As2 Cd3 O8 (P21/c, #14), excess electron self-trapped as a small polaron / r²SCAN (remark: no self-trapped carrier was found) / trapping energy 0.00 eV
O1 S6 Sn2 Sr2 Zn1 (P-421m, #113) / r2SCAN0 / computed direct gap Eg^dir 4.27 eV [measured: band gap = 3.52 eV]
Br6 In1 Na2 Tl3 (C2/m, #12) / r2SCAN+rVV10 / hole effective mass along the c axis 0.33 mₑ / mh* (∥ b) 0.35 mₑ / hole effective mass perpendicular to the bc plane 37 mₑ
Y5Ag4Au (P4/mmm) / r²SCAN / occupation n_4d per Y atom 2.1 / mean energy of the filled yttrium 4d states measured from the Fermi level -2.04 eV / occupation n_4d per Ag atom 9.7 / mean energy of the filled silver 4d states measured from the Fermi level -5.22 eV / occupation n_5d per Au atom 9.6 / mean energy of the filled gold 5d states measured from the Fermi level -5.07 eV
Dy1 K1 Mo2 O8 (Pbcn, #60) / r²SCAN / occupation n_3p per K atom 6.0 / centre of gravity of the occupied K 3p states with respect to the top of the valence band -10.81 eV / occupation n_5d per Dy atom 1.1 / centre of gravity of the occupied Dy 5d states with respect to the top of the valence band -2.95 eV / occupation n_4d per Mo atom 3.4 / centre of gravity of the occupied Mo 4d states with respect to the top of the valence band -3.76 eV
Pt5 Ta1 Ti2 (Ibam, #72) / r²SCAN / product of resistivity and electron mean free path along the least favourable axis 38.0 ×10⁻¹⁶ Ω m²
Te in place of Ge or Si at the interface of CoSi2(001) on Si0.5Ge0.5(001), 1.62×10¹⁴ per cm² / HSE (remark: the contact is strongly strained; a lone dopant may differ; an idealized interface; the same calculation in r2SCAN failed its lab check) / interfacial segregation energy relative to bulk Si0.5Ge0.5 -1.19 eV / interfacial segregation energy relative to bulk CoSi2 -0.63 eV
Pd3In (Pmmn) / HSE / computed band gap 0.00 eV
B20 CoSi / r²SCAN / zz component of the Co electric-field-gradient tensor in its principal axis system 0.50 ×10²¹ V/m² / ηQ(Co) 0.00 / unsigned quadrupole coupling constant (QCC) of Co 5.05 MHz / highest pure quadrupole resonance frequency of cobalt 1.08 MHz / zz component of the Si electric-field-gradient tensor in its principal axis system -2.39 ×10²¹ V/m² / ηQ(Si) 0.00
Ca3 N3 Nb1 (Cmcm, #63) / PET-OMat-S (machine-learned potential) / minimum optical phonon frequency ω_min at the Γ point (imaginary modes negative) 41.48 cm⁻¹
β-V2N (P-31m, #162) / r²SCAN / zz component of the V electric-field-gradient tensor in its principal axis system -2.69 ×10²¹ V/m² / ηQ(V) 0.43 / unsigned quadrupole coupling constant (QCC) of V 3.39 MHz / highest pure quadrupole resonance frequency of vanadium 0.712 MHz
Mg1 O4 Ru1 (P21/c, #14) / r²SCAN / G 80 GPa / tensile modulus 204 GPa
B2 O6 Rb1 Sb1 (Cc, #9) / r²SCAN / mean atomic volume 12.8 Å3/atom [measured: volume = 12.67 Å³/atom (293 K, diffraction)]
Na1 O6 Pu1 Sr2 (P21/c, #14) / r2SCAN+U / unsigned quadrupole coupling constant (QCC) of Sr 34.2 MHz / highest pure quadrupole resonance frequency of strontium 5.61 MHz
Cu2 Ni1 O3 (Pmmn, #59) / r2SCAN+U and HSE06 / optical dielectric constant 5.46 / lattice contribution to the static dielectric constant 5.11 / refraction index 2.34 / refractive index anisotropy (Δn) 0.379 / R (below Eg) 0.161 / electronic dipole polarizability 8.41 Å³ per formula unit
Rb3CaNp2S6 (C2/m) / r2SCAN+rVV10 / nearest-neighbour Np–S distance 2.77 Å / nearest-neighbour Ca–S distance 2.86 Å / nearest-neighbour Rb–S distance 3.27 Å
Ca4SiGeO8 (Cmmm) / GGA-PBEsol / computed band gap 4.00 eV
Cu1 Ga1 Ir1 Zn1 (I-4m2, #119) / PET-OMAD-S (machine-learned potential) / minimum optical phonon frequency ω_min at the Γ point (imaginary modes negative) 104.6 cm⁻¹
BaSn2 (P-3m1) / r2SCAN + spin-orbit coupling (remark: The undoped crystal's own electrons and holes change the coefficient by 10 μV/K or more up to 10¹⁹ per cm³ at 300 K, up to 10²⁰ at 600 K and up to 10²⁰ at 900 K, and the second set's often at heavier doping and lower temperature too. Those values, of which some even have their sign reversed, hang on the overlap, and on giving electrons and holes the same relaxation time. r2SCAN can close a real gap. HSE06 gives these bands no gap) / ratio of a-axis electrical conductivity to relaxation time at 300 K without doping 7.4 ×10¹⁸ per Ω m s / ratio of a-axis electrical conductivity to relaxation time at 600 K without doping 17 ×10¹⁸ per Ω m s / ratio of a-axis electrical conductivity to relaxation time at 900 K without doping 27 ×10¹⁸ per Ω m s / intrinsic c-axis conductivity normalised by the relaxation time τ at 300 K 2.8 ×10¹⁸ per Ω m s / intrinsic c-axis conductivity normalised by the relaxation time τ at 600 K 5.6 ×10¹⁸ per Ω m s / intrinsic c-axis conductivity normalised by the relaxation time τ at 900 K 9.2 ×10¹⁸ per Ω m s
Ca3 Ni2 P3 (Cmcm, #63) / r²SCAN / ΔHf -1.04 eV per atom
Ce1 O12 Rb2 Te3 (R-3m, #166) / r²SCAN / zz component of the Rb electric-field-gradient tensor in its principal axis system -0.68 ×10²¹ V/m² / ηQ(Rb) 0.00 / unsigned quadrupole coupling constant (QCC) of Rb 2.21 MHz / highest pure quadrupole resonance frequency of rubidium 1.10 MHz / zz component of the Ce electric-field-gradient tensor in its principal axis system -18.1 ×10²¹ V/m² / ηQ(Ce) 0.00
Ga3 In1 O6 (P-1, #2), F substituting for O, 2i, frac. coords. 0.24 0.32 0.4, growth conditions minimizing the defect's E_form / r2SCAN with HSE06 band edges (remark: further charges may be stable) / defect formation energy ΔHD,q (q = +1, EF = EV) -2.82 eV / defect formation energy ΔHD,q (q = 0, EF = EV) 0.91 eV
B1 O4 V1 (I-4, #82) / r²SCAN / E above hull 17 meV per atom / cohesive energy per atom 6.19 eV per atom / calculated density 2.48 g cm⁻³
KSrTbBr6 (P-31c) / r2SCAN+rVV10 shifted to the HSE06 gap (remark: 4f levels left out) / threshold energy for direct absorption of 1 per micrometer 5.78 eV / computed offset of the absorption onset above the band gap 0.12 eV / threshold energy for direct absorption of 10 per micrometer 5.84 eV / α at 589 nm (direct transitions only) 0.00 per μm / η_max of an ideal 0.5 μm thick solar cell (direct transitions only) 0.0 %
Ga1 In1 Se2 (P-6m2, #187), Mg substituting for Ga (next to 1 In and 3 Se), on 1 of 12 sublattice sites / SevenNet-l3i5+D3(BJ) (machine-learned potential) / substitutional energy -0.32 eV
Ca1 S4 Sr3 (P4/mmm, #123) / r2SCAN+rVV10 / first moment of the normalized strontium partial phonon density of states 128 cm⁻¹ / first moment of the normalized calcium partial phonon density of states 161 cm⁻¹ / first moment of the normalized sulfur partial phonon density of states 206 cm⁻¹
Ca2 Cu1 F2 O10 Te4 (P-1, #2) / r²SCAN / mean atomic volume 16.4 Å3/atom
ZnInAlF6 (Imma) / r²SCAN / occupation n_3p per Al atom 0.5 / centre of gravity of the occupied Al 3p states with respect to the top of the valence band -4.97 eV / occupation n_2p per F atom 5.7 / centre of gravity of the occupied F 2p states with respect to the top of the valence band -3.61 eV
C1 Sb2 Sc2 Ti2 (I4/mmm, #139) / r²SCAN / unsigned quadrupole coupling constant (QCC) of Sb 8.54 MHz / highest pure quadrupole resonance frequency of antimony 2.40 MHz
Cl1 La1 O4 W1 (Pnma, #62) / HSE / computed direct gap Eg^dir 4.73 eV
weissbergite (TlSbS2) (P-1, #2) / r2SCAN+D3 (remark: of the electrons alone, at long wavelengths) / refraction index 3.01 / refractive index anisotropy (Δn) 0.591
MnVSb2O8 (Cmmm) / r2SCAN+U shifted to the HSE06 gap / computed offset of the absorption onset above the band gap 0.19 eV / threshold energy for direct absorption of 10 per micrometer 4.37 eV / α at 589 nm (direct transitions only) 0.00 per μm / η_max of an ideal 0.5 μm thick solar cell (direct transitions only) 8.1 %